| Crystal | Space group | Case | Functional | Remark | Result | experiment |
|---|---|---|---|---|---|---|
| monoclinic GaSiGe2C3N | Pm, #6 | - | HISS+SOC | - | calculated minimum direct energy gap 4.541 eV; harmonic average of the effective mass of holes over crystal directions 0.531 mₑ | - |
| K4HF3 | Pm-3m | - | MN12-L | - | calculated minimum direct energy gap 4.301 eV | - |
| monoclinic C8H2Br4O4 | C2/m, #12 | - | HSEsol | - | calculated minimum direct energy gap 4.306 eV | - |
| rhombohedral Ga2SnI6 | R3, #146 | - | HSE06+D3 | - | calculated minimum direct energy gap 2.673 eV | - |
| orthorhombic Cs3Na6SbAs2O12 | I222, #23 | - | DFT-PBEsol | - | calculated minimum direct energy gap 2.854 eV | - |
| Pb4P2IBr | P2/m | - | LAK | doubtful: the gap is so narrow that the bands may be crossed or inverted | calculated minimum direct energy gap 0.212 eV | - |
| orthorhombic MgCdZn4Se2Te4 | C222, #21 | - | DD-RSH-CAM | - | calculated minimum direct energy gap 2.411 eV | - |
| rhombohedral As2O3 | R3m, #160 | -3% strain along the [1-100] axis, no transverse cell relaxation | GLLB-SC | - | calculated minimum direct energy gap 5.876 eV | unstrained As2O3 (monoclinic, P21/c): band gap = 4.0 eV |
| tetragonal SrSnSSe | P4/mmm, #123 | at the lattice parameters of SrPbSSe | DFT-PBEsol | doubtful: the gap is so narrow that the bands may be crossed or inverted | calculated minimum direct energy gap 0.058 eV | - |
| hexagonal KBaAs | P6_3/mmc, #194 | - | sX-LDA | - | calculated minimum direct energy gap 0.688 eV | - |
| Ga2Al4As5P | P3m1 | - | optB88-vdW | - | calculated minimum direct energy gap 1.131 eV | - |
| rhombohedral Ga2B2P3Sb | R3m, #160 | - | TASK | - | calculated minimum direct energy gap 0.915 eV | - |
| trigonal CsRbLiInH6 | P3m1, #156 | -0.8% (0001) biaxial strain | DFT-HSE06 | - | calculated minimum direct energy gap 2.773 eV | - |
| CaIn2TiO6 | R3 | - | DD-r2SCANH | - | calculated minimum direct energy gap 5.231 eV | - |
| rhombohedral Sc2InGaN4 | R3m, #160 | - | mTASK | - | calculated minimum direct energy gap 2.450 eV | - |
| monoclinic Cd4SSe3 | Pm, #6 | - | evGW0@r2SCAN | - | calculated minimum direct energy gap 1.515 eV | - |
| K2CdSiSe4 | I-42m | - | DFT-r2SCAN | - | calculated minimum direct energy gap 1.870 eV | - |
| Ag2AlBO4 | I-4 | - | PBEsol+D3(BJ) | - | calculated minimum direct energy gap 1.130 eV | - |
| cubic TiRhBi | F-43m, #216 | - | TPSSh | - | calculated minimum direct energy gap 2.017 eV | - |
| orthorhombic Mg4SSe2Te | C222, #21 | +1.6% strain along the [001] axis, no transverse cell relaxation | DFT-HSE06 | - | calculated minimum direct energy gap 3.229 eV | - |
| triclinic C2H7N3S2 | P-1, #2 | at 3 GPa | DD-r2SCANH | doubtful: the cell may not be fully relaxed | calculated minimum direct energy gap 3.053 eV | - |
| Ba2Y2O5 | C2/m | -4.5% uniaxial strain along [100] | ωB97X | - | calculated minimum direct energy gap 9.209 eV | - |
| monoclinic C6H2Cl2O4 | P2_1/c, #14 | - | HSE06+D3(BJ) | - | calculated minimum direct energy gap 2.075 eV; harmonic average of the effective mass of holes over crystal directions 3.101 mₑ | - |
| CsMgAgS2 | Cmme | -1.5% biaxial strain in the (010) plane | DFT-HSE06 | - | calculated minimum direct energy gap 3.340 eV; energy difference ΔE with respect to the unstrained lattice 1.929 meV/atom; mean in-plane stress (negative in compression) -0.748 GPa | - |
| orthorhombic TeSe3O8 | Ama2, #40 | - | rVV10 | - | calculated minimum direct energy gap 3.115 eV | - |
| Rb2KInBr4 | P2/m | - | sX-LDA | - | calculated minimum direct energy gap 3.527 eV | - |
| monoclinic Ba3SrPd4Te4 | C2, #5 | +1.5% (010) biaxial strain | DFT (LDA) | doubtful: the gap is so narrow that the bands may be crossed or inverted | calculated minimum direct energy gap 0.113 eV | - |
| tetragonal K2Na2SeTe | P4mm, #99 | - | DSH | - | calculated minimum direct energy gap 3.585 eV | - |
| monoclinic CaBiO3(010) slab | P2_1/c, #14 | 12.0-Å-thick slab | DFT-HSE06 | - | calculated minimum direct energy gap 3.311 eV | - |
| cubic Li6PO5Br | F-43m, #216 | - | DFT-PBEsol | - | calculated minimum direct energy gap 5.312 eV | - |
| monoclinic LaWN3 | Pm, #6 | - | DFT-HSE06 | doubtful | calculated minimum direct energy gap 1.377 eV | LaWN3 (R3c): smallest direct gap = 2.2 eV (powder) |
| trigonal TiN2O6F2 | P-3m1, #164 | - | GW (G0W0 from r2SCAN) | - | calculated minimum direct energy gap 3.108 eV | - |